## MgTe6O13 (R-3, hexagonal axes, Z = 6, 295 K, diffraction)
Experimental results
unit-cell volume: 1698 Å³, or 14.15 Å³ per atom